First-principles data

At the DFT (r2SCAN) level, CoNi6Zn (No. 123) shows a volume per atom of 10.8 Å³/atom.

According to rev-vdW-DF2, Rb2TaSBr5 (No. 107) has a volume per atom of 31.7 Å³/atom.

At the PBEsol+D3(BJ) level, Al3NP2 (Imm2) shows a volume per atom of 16.3 Å³/atom.

According to DFT (r2SCAN), Sc4Ir5Zn (No. 123) has a volume per atom of 15.9 Å³/atom.

At the DFT (r2SCAN) level, Nb3W2Mo (No. 10) shows a volume per atom of 16.8 Å³/atom.

According to optB86b-vdW, MoCoAl5 (P4/mmm) has a volume per atom of 14.9 Å³/atom.

As measured, AgNiO2 (R-3m) has a volume of 11.45 Å³/atom (diffraction). At the r²SCAN+U level, 3R-AgNiO2 shows a volume per atom of 11.5 Å³/atom.

At the DFT (r2SCAN) level, GdYAl6 (No. 187) shows a volume per atom of 19.8 Å³/atom.

According to r²SCAN+rVV10, PbGdAgSe3 (No. 11) has a volume per atom of 25.8 Å³/atom.

At the r²SCAN+rVV10 level, Cs2Sr2SbP (P4mm) shows a volume per atom of 42.5 Å³/atom.

According to DFT (r2SCAN), NaLuPoTe (No. 166) (periodic 2/2 multilayer) has a volume per atom of 31.8 Å³/atom.

At the hybrid DFT (HSE06) level, Ti6MoWCo4 (No. 139) shows a volume per atom of 13.8 Å³/atom.

According to DFT (PBEsol), ZnSc2In (No. 63) has a volume per atom of 19.9 Å³/atom.

Experimentally, unstrained Ag (P63/mmc) has a volume of 18.04 Å³/atom (diffraction). According to optB88-vdW, 4H-Ag (No. 194) ((0001) in-plane biaxial strain of +2%) has a volume per atom of 18.0 Å³/atom.

At the N12 level, CaMn2P2 (No. 164) shows a volume per atom of 15.7 Å³/atom.

At the PET-OMat-S (machine-learned potential) level, In2Ga4PSb5 (Cm) shows a volume per atom of 30.4 Å³/atom.

In experiments on Ba2TiO4 (P21/c), the volume is 17.65 Å³/atom (diffraction). According to r²SCAN0, monoclinic Ba2TiO4 has a volume per atom of 17.6 Å³/atom.

According to PET-OMAD-S (machine-learned potential), Ba3STeSe (P2/m) (1 + 1 superlattice) has a volume per atom of 36.3 Å³/atom.

According to DFT (r2SCAN), RbCu(SO4)2 (No. 2) has a volume per atom of 14.2 Å³/atom.

According to r²SCAN+rVV10, NbPdS3 (No. 6) has a volume per atom of 18.8 Å³/atom.

At the DFT (r2SCAN) level, CaAs2O6 (No. 12) shows a volume per atom of 14.7 Å³/atom.

According to r²SCAN+rVV10, MoZn (No. 139) has a volume per atom of 14.7 Å³/atom.

According to DFT (r2SCAN), VMn2 (No. 164) has a volume per atom of 14.0 Å³/atom.

According to MS1, Ta3Cr (P4/mmm) (+1% biaxial strain in the (100) plane) has a volume per atom of 16.2 Å³/atom.

At the DFT (r2SCAN) level, HfFeNi4 (F-43m) shows a volume per atom of 12.4 Å³/atom.

According to HSE06+D3, TiS2Br2 (No. 12) has a volume per atom of 24.6 Å³/atom.

According to DFT (r2SCAN), BaPt2Ga2 (P4/nmm) has a volume per atom of 21.0 Å³/atom.

At the DFT (PBEsol) level, Sc3SiC (No. 221) shows a volume per atom of 16.8 Å³/atom.

At the DFT (r2SCAN) level, SrZn2InSi (No. 5) shows a volume per atom of 21.3 Å³/atom.

According to DFT (PBEsol), Sc4Ag2TlAl (No. 166) has a volume per atom of 20.2 Å³/atom.

According to DFT (r2SCAN), Au2CdSiTe4 (No. 121) has a volume per atom of 30.9 Å³/atom.

At the SevenNet-0 (machine-learned potential) level, BaSr3Sn2O8 (No. 38) shows a volume per atom of 15.8 Å³/atom.